Calculated properties

crystal	symmetry	system	functional	remark	result	measured
B4As3N	P-43m	-	GGA-PBEsol	-	v_L (polycrystal) 8.461 km/s; S-wave velocity of the polycrystalline material 5.377 km/s; Θ_D (elastic) 781.7 K	-
tetragonal PbTiO3	P4mm, tetragonal	-2% biaxial strain in the (001) plane	vdW-DF2	-	reciprocal of the direction-averaged inverse hole effective mass 0.523 mₑ	-
Sr2La7In3N3 (001)	Cmmm, orthorhombic	-	GGA-PBE	-	surface energy σ 0.75 J/m²	-
Ta2VCN2	P3m1, trigonal	-	SevenNet-0 (machine-learned potential)	-	Hill shear modulus 92.15 GPa; VRH Young's modulus 248.5 GPa; single-crystal elastic constant C11 422.7 GPa; single-crystal elastic constant C12 179.5 GPa; single-crystal elastic constant C13 173.0 GPa; single-crystal elastic constant C33 585.2 GPa	-
Mn6FeOsGe	Pmn21, orthorhombic	-	r²SCAN	-	maximum atomic magnetic moment μ_max 3.56 Bohr magnetons; magnitude of the spin polarisation P at the Fermi energy 0.0 %	-
CaHfO3	Imma, orthorhombic	-	r2SCANh	-	net magnetization 0.00 μB/atom	-
YFeO2	R-3m, rhombohedral	-	r2SCAN+U	-	volumetric mass density 4.67 g/cm^3; E_hull (compound itself excluded from the hull) 218 meV atom⁻¹	-
rock salt SrTe	-	+1.2% biaxial strain in the (110) plane	GGA-PBEsol	-	bulk modulus B 33 GPa	SrTe (Fm-3m): bulk modulus = 40 GPa (powder, high-pressure X-ray diffraction)
TiRh3	Pm-3m	on the lattice of HfRh3	GGA-PBEsol	-	nearest-neighbor distance averaged over all atoms 2.750 angstrom; mean Ti-site bond distance (CN = 12) 2.750 angstrom	-
Ba2BeO3	Cmcm, orthorhombic	-	r²SCAN	-	net magnetization 0.00 μB/atom	-
Gd3Si2O6Cl5	C2/m, monoclinic	-	r²SCAN	the magnetic order is undecided	net magnetization 0.00 μB/atom	-
BaSn(PO4)2	C2/m, monoclinic	-	DFT-LDA	-	formation energy from the elements -2.70 eV/atom	-